DFT results

Within r2SCAN, LiLaC$_{2}$N$_{4}$ in P2$_{1}$/m is found to have a volumetric mass density of 3.67 g/cm³, an E$_{hull}$ (compound itself excluded from the hull) of -4 meV atom⁻¹ and an atomisation energy per atom of 5.86 eV per atom.
Within r2SCAN, Sr5Mg2In in Pbam is found to have a principal component of the electric field gradient at the magnesium site of 0.30 ×10²¹ V/m², an asymmetry parameter of the electric field gradient at Mg of 0.08, a Mg quadrupolar coupling magnitude of 1.46 MHz, a highest pure quadrupole resonance frequency of magnesium of 0.438 MHz, a principal component of the electric field gradient at the indium site of 7.07 ×10²¹ V/m² and an asymmetry parameter of the electric field gradient at In of 0.28.
Bi$_{2}$In$_{8}$Rh in Cm was studied in r2SCAN, where its D(E$_{F}$) with spin-orbit interaction equals 0.45 per eV per atom.
Within r²SCAN shifted to the HSE06 gap, AgCuHgF6 in P42nm is found to have a computed onset–gap separation (E$_{onset}$ − E$_{gap}$) of 0.02 eV, a photon energy at which the direct absorption coefficient reaches 10 μm⁻¹ of 0.83 eV, a 589 nm absorption coefficient due to k-conserving transitions of 8.0 per μm and an ideal solar cell efficiency for a 0.5 μm thick absorber with direct absorption only of 24.7 %.
Within r²SCAN+rVV10, SnAg$_{2}$Te$_{2}$ in C2/c is found to have a hole effective mass m$_{h}$* at 7° from [001] of 0.060 mₑ, an effective hole mass parallel to b of 0.66 mₑ and a hole effective mass at 7° from the a* axis of 0.78 mₑ.
Ba2OS in Cmc21 was studied in r²SCAN+rVV10, where its effective mass of electrons equals 0.57 mₑ.
Zn$_{3}$Rh$_{2}$Y$_{2}$ in C2/m was studied in r2SCAN, where its perceptual lightness L* equals 78, its a* equals 1, its color parameter b* equals 3 and its chroma in the CIE L*a*b* colour space equals 4.
In3Ga2AsP4 in Imm2 was studied in PET-MAD-S 1.6 (machine-learned potential), where its formation enthalpy equals -0.4 eV per atom.
Within r²SCAN+rVV10, Bi$_{2}$Sn$_{3}$In$_{4}$ in C2/m is found to have a plasma energy of 5.61 eV, a Fermi velocity v$_{F}$ (rms) of 8.44 ×10⁵ m/s, a figure of merit ρ$_{0λ}$ of 14.3 ×10⁻¹⁶ Ω m², a minimum plasma frequency of 5.06 eV, a maximum plasma frequency of 6.07 eV and a ρλ product along the best axis of 12.7 ×10⁻¹⁶ Ω m².
Within rVV10, Ta$_{2}$Se in P4/nmm ((001) plane strained biaxially by +3%, remaining dimensions unchanged) is found to have a computed bandgap energy of 0.0 eV. As measured, unstrained Ta2Se (P4/nmm) has a band gap of 0 eV (a metal, no gap).
VMoP2 in P63/mmc was studied in PET-OMat-S (machine-learned potential), where its lowest zone-center optical phonon frequency (negative if imaginary) equals 130.2 cm^-1.
Within r2SCAN, Ti$_{6}$C$_{2}$N in P4$_{2}$/mnm (remark: metallic, and in good metals electrons carry most of the heat) is found to have a Wiedemann–Franz electronic thermal conductivity at 300 K of 27 W/m-K, a bulk modulus divided by modulus of rigidity of 1.64, a P-wave velocity V$_{P}$ of 8.84 km s⁻¹, a v$_{t}$ of 5.13 km s⁻¹, an average sound velocity of 5.69 km s⁻¹, a T$_{D}$ of 724 K and a theoretical minimum κ$_{L}$ of 1.9 W/m-K.